Computed values

Q: What does r2SCAN+rVV10 give for Sr2CaSnO in P4/mmm (remark: metallic, and in good metals electrons carry most of the heat)?
A: The B/G ratio is 1.22, the vl is 4.95 km s⁻¹, the shear-wave speed cs is 3.10 km s⁻¹, the average sound velocity is 3.41 km s⁻¹, the Debye temperature is 346 K and the κph,min is 0.72 W/mK.

Q: What does r2SCAN give for Cs2SiCl5Br in I4mm?
A: The formation enthalpy is -1.74 eV per atom.

Task: estimate the r2SCAN+D3(BJ) result for Mo3SSe5 in Cm.
Answer: cell parameter a 13.04 Å, lattice parameter b 3.283 Å, unit-cell parameter c 9.966 Å, ρ_calc 6.572 g/cc, mean nearest-neighbour (NN) spacing 2.482 Å and conventional unit-cell parameter β 122.1 deg

Q: What does HSE06 give for Rb2CoCl4 in Pnma?
A: The magnitude of the largest Co magnetic moment within atomic spheres is 2.58 μB.

Task: estimate the r2SCAN+rVV10 result for OsOF4 in P21/c.
Answer: mean Os Bader volume 10.3 Å^3, mean O Bader volume 14.1 Å^3 and mean F Bader volume 13.7 Å^3

Q: What does r2SCAN+rVV10 give for CsMnScSe3 in Cmcm?
A: The electric field gradient Vzz at Cs is 7.81 ×10²¹ V/m², the EFG asymmetry parameter η at the Cs site is 0.34, the Cs quadrupolar coupling constant CQ (absolute value) is 0.648 MHz, the highest NQR transition frequency for Cs is 0.137 MHz, the electric field gradient Vzz at Mn is -2.76 ×10²¹ V/m² and the EFG asymmetry parameter η at the Mn site is 0.11.

Task: estimate the r2SCAN result for Nb5VIr2 in P-4m2.
Answer: bulk modulus B0 235 GPa

Q: What does r2SCAN give for GaZr3N5 in P6_3/mmc?
A: The calculated electronic band gap is 1.32 eV.

Task: estimate the r2SCAN+D4 result for high-temperature Ru2Ge3.
Answer: volume per atom 15.1 Å^3/atom
Experiment gives it a volume of 14.76 Å³/atom (diffraction).

Task: estimate the r2SCAN result for Cu6Al in R-3.
Answer: formation enthalpy -0.04 eV per atom

Task: estimate the r2SCAN result for Cu2ScGaO4 in P-3m1 (for T = 300 K).
Answer: lattice thermal conductivity along the a axis within a single 100 nm grain 8.5 W/mK, phonon thermal conductivity in the b direction inside one 100 nm grain 8.5 W/mK and c-axis κph within one 100 nm crystallite 13 W/mK

Q: What does r2SCAN+rVV10 give for CdGeBr4 in C2/m?
A: The cell parameter a is 14.39 Å, the lattice parameter b is 3.991 Å, the unit-cell parameter c is 6.930 Å, the ρ_calc is 4.805 g/cc, the mean nearest-neighbour (NN) spacing is 2.795 Å and the conventional unit-cell parameter β is 118.7 deg.

Q: What does r2SCAN give for a neutral Al vacancy in A15 V3Al (at the Al-rich extreme) (remark: ends as V on Al's site beside a vacancy of V)?
A: The unrelaxed formation energy E_f is 3.76 eV and the total magnetic moment change ΔM is 0.1 μB.

Task: estimate the HSE06 result for CaLaCrVO6 in Pc.
Answer: electronic part of the relative permittivity (εel) 5.25, RI 2.29, birefringence 0.068, normal-incidence reflectivity from ε∞ 0.154 and electronic polarizability 15.8 Å³ per formula unit

Q: What does r2SCAN give for CoSn4 in P3_121?
A: The CIE 1976 lightness is 85, the color coordinate a* is 0.00, the CIELAB b* (+ yellow, − blue) is -1 and the colour coordinate C* (CIELAB) is 1.

Task: estimate the HSE06 result for FrTiBr3 in C2/m.
Answer: magnitude of the largest Ti magnetic moment within atomic spheres 1.65 μB

Task: estimate the r2SCAN + spin-orbit coupling result for hole carriers in BiCd2O2(AsO4) in Cmc2_1 (remark: The holes are so heavy that they may hop rather than move in bands, which the calculation assumes).
Answer: largest ratio of power factor to scattering time at 300 K 18 ×10¹⁰ W/(m K² s), largest ratio of power factor to scattering time at 600 K 28 ×10¹⁰ W/(m K² s) and largest ratio of power factor to scattering time at 900 K 32 ×10¹⁰ W/(m K² s)

Task: estimate the r2SCAN result for KAgNpS3 in Cmcm (for T = 300 K).
Answer: median free path of the heat carriers 21 nm, median group velocity vg of the heat carriers 2.0 km s⁻¹ and median relaxation time of heat-carrying phonons 11 ps

Q: What does r2SCAN+U shifted to the HSE06 gap give for beta-MnB4O7?
A: The refractive index extrapolated to infinite wavelength is 1.72, the electronic part of the relative permittivity (εel) is 2.97, the index of refraction n for 589 nm light is 1.73, the static electronic birefringence is 0.028, the birefringence at 589 nm is 0.029 and the Abbe no. is 93.

Q: What does r2SCAN+rVV10 give for amorphous In50Ga30Ge20 oxide (remark: a learned potential made the glass)?
A: The harmonic heat capacity at 500 K is 0.488 kJ/(kg K) and the harmonic heat capacity at 600 K is 0.505 kJ/(kg K).

Q: What does r2SCAN+rVV10 give for C14H10Cl2N2 in P21/c?
A: The energy above the convex hull is 350 meV/atom, the E_coh is 5.10 eV per atom and the ρ_calc is 1.55 g/cc.

Q: What does r2SCAN+rVV10 give for Ta3SBr6Cl in P3m1?
A: The electric field gradient Vzz at Ta is -20.6 ×10²¹ V/m², the EFG asymmetry parameter η at the Ta site is 0.01, the Ta quadrupolar coupling constant CQ (absolute value) is 1579 MHz, the highest NQR transition frequency for Ta is 338 MHz, the electric field gradient Vzz at S is -1.14 ×10²¹ V/m² and the EFG asymmetry parameter η at the S site is 0.00.

Q: What does PBEsol give for Cs2Zn2SbP in P-6m2?
A: The c44 is 13.69 GPa, the Hill-averaged Poisson ratio is 0.244, the polycrystalline longitudinal elastic wave velocity vl is 3.406 km s⁻¹, the polycrystalline shear wave velocity is 1.983 km s⁻¹ and the Debye temperature derived from elastic moduli is 207.2 K.

Q: What does r2SCAN give for ZnO in P6_3mc (biaxial ε∥ = +0.5%, (11-20) plane)?
A: The calculated electronic band gap is 1.12 eV.
When unstrained ZnO (phase not stated) is measured, the band gap is 3.2 eV (near room temperature).

Task: estimate the r2SCAN result for AuPO4 in C2/c.
Answer: B/G ratio 1.77, vl 3.18 km s⁻¹, shear-wave speed cs 1.80 km s⁻¹, average sound velocity 2.00 km s⁻¹, Debye temperature 246 K and κph,min 0.64 W/mK

Task: estimate the r2SCAN+U result for NiRuSbO6 in Cmmm.
Answer: ρ_calc 6.41 g/cc and energy relative to competing phases 25 meV/atom

Q: What does r2SCAN with HSE06 band edges give for a substitutional Co impurity at the Sn site in Ag2BeSnS4 in I-4?
A: The unpaired-spin count for q = -1 is 4 and the unpaired-spin count for q = -2 is 3.

Q: What does r2SCAN+rVV10 give for RbLiUTe3 in P2_1/m?
A: The formation enthalpy is -1.16 eV per atom.

Q: What does HSE06 give for TiGa in Pnma?
A: The formation enthalpy is -0.47 eV per atom.

Task: estimate the r2SCAN result for Sc substituting for Pb in β-PbO2 in P42/mnm (1 in 8).
Answer: cell parameter a 4.977 Å, unit-cell parameter c 3.393 Å, average distance from the dopant site to its 6 nearest neighbors 2.122 Å and relative change in volume per atom -1.250 %

Q: What does r2SCAN give for Ba2Au3Bi in Fmmm?
A: The Ba 5p electron count per atom (filled states) is 6.0, the centroid of the occupied Ba 5p PDOS (EF = 0) is -13.98 eV, the Au 5d electron count per atom (filled states) is 9.8, the centroid of the occupied Au 5d PDOS (EF = 0) is -4.30 eV, the Bi 6s electron count per atom (filled states) is 1.9 and the centroid of the occupied Bi 6s PDOS (EF = 0) is -10.87 eV.

Task: estimate the r2SCAN+D3(BJ) result for C8H26Al2N4 in P-1 (at 3 GPa).
Answer: effective mass of electrons 1.23 mₑ